| compound | space group | case | measured | method | result |
|---|---|---|---|---|---|
| Al3GaP2Sb2 | Amm2 | - | - | HSE06 | theoretical smallest direct gap 1.129 eV; hole mass (harmonic mean over directions) 0.220 m_e |
| paratellurite (TeO2) | - | +3% (001) biaxial strain, out-of-plane dimension fixed | unstrained TeO2 (alpha-TeO2 (paratellurite), P41212): smallest direct gap = 3.79 eV (powder, diffuse reflectance spectroscopy) | DD-RSH-CAM | theoretical smallest direct gap 4.758 eV; median energy of the optical transitions 8.101 eV |
| Cu2LuLaO2Se2 | P4mm | - | - | r2SCAN | theoretical smallest direct gap 1.479 eV |
| Ag2CsF3 | Immm | - | - | evGW0@r2SCAN | theoretical smallest direct gap 4.167 eV |